Computed values

According to r2SCAN+rVV10 with HSE06 band edges, P on In's site in zinc-blende InP (F-43m) has a unpaired electrons (charge +2) of 0.00, a unpaired electrons (charge +1) of 1 and a unpaired electrons (charge 0) of 0.00.

At the HSE06 with spin–orbit coupling level, holes in Ba4SnF10 (#87) (remark: The holes are so heavy that they may hop rather than move in bands, which the calculation assumes) shows a Seebeck coefficient at 900 K (doping 1e+18 per cm³) of 771 μV/K, a Seebeck coefficient at 900 K (doping 1e+19 per cm³) of 573 μV/K, a Seebeck coefficient at 900 K (doping 1e+20 per cm³) of 373 μV/K and a Seebeck coefficient at 900 K (doping 1e+21 per cm³) of 164 μV/K.

According to GGA-PBEsol, a neutral vacant S site in Hg2SiS4 (#82) (35-atom cell) has a largest shift of a host atom of 1.303 Å.

At the r2SCAN0 level, InGaV2O8 (#3) (1 + 1 superlattice) shows a computed band gap of 3.95 eV.

According to r2SCAN+rVV10 with HSE06 band edges, the Se self-interstitial in Cd3BeSe4 (#215) has a transition level above valence band (+1/0) of 0.45 eV, a transition level below conduction band (+1/0) of 1.68 eV, a transition level above valence band (0/-2) of 1.72 eV and a transition level below conduction band (0/-2) of 0.40 eV.

According to HSE, GaAlO3 (#33) has a computed least direct gap of 5.45 eV and a computed band gap with spin-orbit coupling of 5.45 eV. Experiment gives GaAlO3 (alloy, R-3c) a band gap of 6.45 eV (film, XPS energy-loss onset).

At the r2SCAN with HSE06 band edges level, a vacant O site in BaCa2Ti2O7 (#139) (site 4e at 0 0 0.3, in the growth that favours it most) (remark: further charges may be stable; The perfect crystal gains by a distortion that a defect or a carrier set off in another calculation, so it is probably unstable at 0 K, and these numbers are for the undistorted form) shows a formation energy with Fermi level in mid gap of -3.23 eV.

At the DFT-LDA level, Mo2RuIr5Al4 (#139) (remark: doubtful: it includes the strain energy of another functional's geometry) shows an energy of mixing from MoIr3Al2 and MoRu3Al2 in the P4/mmm structure of -15.80 meV/atom.

According to r²SCAN, CaLaAl (#194) has a quadrupole coupling size (La) of 39.3 MHz, a highest NQR line (La) of 8.41 MHz, a field gradient Vzz (Al) of -0.08 ×10²¹ V/m², a field gradient's asymmetry (Al) of 0.00, a quadrupole coupling size (Al) of 0.269 MHz and a highest NQR line (Al) of 0.081 MHz.

At the r2SCAN+rVV10 with HSE06 band edges level, a substitutional N impurity at the S site in BaAu2SnS4 (#20) (site 8c at 0.22 0.32 0.01, in the growth that favours it most) (remark: further charges may be stable) shows a formation energy with Fermi level in mid gap of 3.44 eV.

According to PBEsol+DMFT at 600 K with U = 4.5 eV and a fixed double counting, paramagnetic, ZrTiNi2H6 (#38) (u: 4.5, double counting: fixed, kelvin: 600) has a paramagnet's gap by DMFT of 0.0 eV, a mass enhancement by DMFT of 1.10, an electronic heat capacity coefficient γ by DMFT, per formula unit of 7.2 mJ/(mol K²), a paramagnet's largest lasting local moment along one axis by DMFT of 0.10 μB and a largest instantaneous local moment along one axis by DMFT of 1.62 μB.

At the r2SCAN+rVV10 level, NaBa2O (Cmme) shows a volume of 44.4 Å³ per atom.